## Zr4CuAs [P4/mcc]
PET-OMat-S (machine-learned potential) results
volume: 19.6 Å³ per atom

## Sr₁₀Fe₁₀O₂₉ [#47]
DFT (r2SCAN) results
density: 5.56 g/cm³
energy above competing phases: 6 meV/atom
cohesive energy: 5.30 eV/atom
states at Fermi level: 0.09 per eV per atom

## Sr2CaMg3 [P4/mmm]
DFT (r2SCAN) results
volume: 35.1 Å³ per atom

## Immm Li2PdO2(001) on Fd-3m Si(111), fit 4
r²SCAN+rVV10 results
work of separation: 2.50 J/m²
shortest distance across: 1.63 Å
interface dipole: -1.15 eV

## C₁₃H₁₆N₄O₂ [#18]
r²SCAN+rVV10 results
mean electron mass: 4.60 electron masses

## Tb₂Ir₅P₂ [#123]
DFT (r2SCAN) results
volume: 16.1 Å³ per atom

## Ni(NO₃)₂·2H₂O [#14]
r²SCAN+U+rVV10 results
volume: 9.1 Å³ per atom

## Zr₂SbS [#160]
DFT (r2SCAN) results
states at Fermi level with spin-orbit coupling: 0.59 per eV per atom

## LaSnTe [#129]
r²SCAN+rVV10 results
states at the Fermi level: 0.59 per eV per atom

## C₄H₁₈CaCl₂O₈ [#15]
r²SCAN+rVV10 results
nearest neighbours (H–O): 0.97 Å
nearest neighbours (H–C): 1.09 Å
nearest neighbours (H–Cl): 2.15 Å
nearest neighbours (Ca–O): 2.37 Å

## CaBi₂RuO₆ [#5]
DFT (r2SCAN) results
electron mass (along b): 1.0 m_e
electron mass (at 10° from the normal to the bc plane): 1.1 m_e
electron mass (at 10° from c): 2.4 m_e

## CuAu-ordered Ga₂AsP, As_P, in the growth that favours it most
r²SCAN with HSE06 band edges results
formation energy with Fermi level at valence band top (charge 0): 0.02 eV

## Li₃CrV₂Se₆ [#12]
DFT (r2SCAN) results
resistivity times mean free path along worst axis: 279 ×10⁻¹⁶ Ω m²
spin polarisation of current: 100 %

## Ag₀.₅Cu₀.₅GaSe₂ [#122], statistically disordered mixed crystal
DFT (r2SCAN) results
mean nearest neighbour distances (Cu–Se): 2.43 Å
mean nearest neighbour distances (Ag–Se): 2.62 Å

## Sr₃Ti₂VO₈ [#164]
r²SCAN+U results
mean Bader basin volume (Sr): 17.1 Å³
mean Bader basin volume (Ti): 8.0 Å³
mean Bader basin volume (V): 9.3 Å³
mean Bader basin volume (O): 15.2 Å³

## a-Hf₁₂.₅Al₂₅O₆₂.₅, Oᵢ, mean over sites
DFT (r2SCAN) results
remark: the same calculation in HSE06 failed its lab check; a learned potential made the glass
transition level above valence band (+1/0): 0.22 eV
transition level above valence band (0/-1): 1.07 eV
transition level above valence band (-1/-2): 0.83 eV
transition level above valence band (0/-2): 0.95 eV

## Ruddlesden-Popper barium orthostannate [#139], -1% uniaxial strain along [110]
rigid-ion Morse (force field) results
volume: 16.3 Å³ per atom
experiment: unstrained Ba2SnO4 (I4/mmm): volume = 16.17 Å³/atom (diffraction)

## AuIn2 [Fm-3m]
r²SCAN+D3 results
volume: 23.2 Å³ per atom
experiment: volume = 22.91 Å³/atom (diffraction)

## La₃FeSiS₇(101̄0) [#173], outermost layer a half-occupied layer of Fe, subsurface S, from the bulk band edges
hybrid DFT (HSE06) results
surface ionization energy: 4.04 eV

## Nb₃SBrCl₆ [#156]
hybrid DFT (HSE06) results
calculated least direct gap: 1.71 eV
calculated band gap with spin-orbit coupling: 1.71 eV

## Ba₂Mg₆AgGa [#166]
DFT (r2SCAN) results
unscreened plasma energy of free electrons: 2.73 eV
least unscreened plasma energy over polarisations: 2.16 eV
lowest plasmon: 9.26 eV
plasmonic quality −ε1/ε2 at 633 nm: 0.36
sunlight absorbed by an opaque piece: 37 %
daylight through a 10 nm film: 23 %

## YPb₂SbO₆ [#12], +4.5% shear strain between [001] and [010]
MACE-MPA-0 (machine-learned potential) results
lowest optical phonon at the zone centre (negative if imaginary): -43.28 cm⁻¹

## Pd14CuBi [Amm2]
DFT (r2SCAN) results
plasma frequency: 3.16 eV
rms Fermi velocity: 2.26 ×10⁵ m/s
resistivity times mean free path: 13.4 ×10⁻¹⁶ Ω m²
lowest plasma frequency: 2.44 eV
highest plasma frequency: 3.57 eV
resistivity times mean free path along best axis: 10.8 ×10⁻¹⁶ Ω m²

## Zn₂BeO₃(010) [#36]
r²SCAN+rVV10 results
surface ionization energy: 6.36 eV

## B2 iron monosilicide
hybrid DFT (HSE06) results
volume: 9.9 Å³ per atom

## NaTbSe2 [R-3m]
r²SCAN+rVV10 results
electron mass (in the ab plane): 0.44 m_e
electron mass (along c): 0.65 m_e

## Rb3Np3VS8 [R-3m]
r²SCAN+rVV10 results
energy above hull: 47 meV/atom
cohesive energy: 4.86 eV/atom
density: 5.03 g/cm³
formation energy with spin-orbit coupling: -1.724 eV/atom

## vanadium sesquisulfide [#2]
hybrid DFT (HSE06) results
calculated band gap: 0.71 eV

## copper ditelluride [#205]
DFT (r2SCAN) results
unscreened plasma energy of free electrons: 3.31 eV
lowest plasmon: 17.67 eV
sunlight absorbed by an opaque piece: 48 %
daylight through a 10 nm film: 27 %
mean interband ε2 from 800 to 2500 nm: 23

## W₅Mn [#65]
DFT (r2SCAN) results
field gradient Vzz (Mn): 0.03 ×10²¹ V/m²

## Zr2Ta3W [R-3m]
DFT (r2SCAN) results
interband ε2 (0.5 eV): 92
interband ε2 (0.75 eV): 59
interband ε2 (1 eV): 35
interband ε2 (1.25 eV): 31
interband ε2 (1.5 eV): 25
interband ε2 (2 eV): 26

## PbMg₃Ti₄O₁₂ [#148]
DFT (r2SCAN) results
density: 4.65 g/cm³